At the DFT (r2SCAN) level, LiAl$_{7}$Ti$_{8}$N$_{16}$ (space group P$\bar{1}$) shows a volume per atom of 8.9 Å³/atom.

As measured, Ba2NiTeO6 (R-3m) has a volume of 13.87 Å³/atom (diffraction). According to r²SCAN+U, Ba$_{2}$NiTeO$_{6}$ (space group R$\bar{3}$m) has a volume per atom of 14.0 Å³/atom.

In the lab, NbN (P63/mmc) at ambient pressure shows a volume of 10.55 Å³/atom (diffraction). At the hybrid DFT (HSE06) level, anti-NiAs-type NbN (P = 1.5 GPa) shows a volume per atom of 10.6 Å³/atom.

At the r²SCAN+U level, Ni$_{2}$HfO$_{5}$ (space group R32) shows a volume per atom of 14.5 Å³/atom.

At the DFT (r2SCAN) level, La2Pd5Sb3 (space group Cmc21) shows a volume per atom of 21.7 Å³/atom.

According to rVV10, C$_{10}$H$_{6}$Cl$_{2}$AuI$_{4}$N$_{2}$ (space group P$\bar{1}$) has a volume per atom of 17.6 Å³/atom.

According to PET-OMat-S (machine-learned potential), Hf$_{4}$Fe$_{4}$Ir$_{2}$Rh$_{2}$Al$_{3}$In (space group Fmm2) has a volume per atom of 15.0 Å³/atom.

According to DFT (r2SCAN), Mn$_{3}$Co (space group Immm) has a volume per atom of 12.9 Å³/atom.

At the DFT (r2SCAN) level, Y2Pd4GaSi3 (space group P-4m2) shows a volume per atom of 17.4 Å³/atom.

According to DFT (r2SCAN), Sc2HfPt3Ge3 (space group Amm2) has a volume per atom of 17.0 Å³/atom.

At the DFT (r2SCAN) level, Sr2Pt3Zn4Al (space group P-4m2) shows a volume per atom of 19.5 Å³/atom.

According to r²SCAN+rVV10, Ag$_{2}$MnSiSe$_{4}$ (space group Pmn2$_{1}$) has a volume per atom of 24.3 Å³/atom.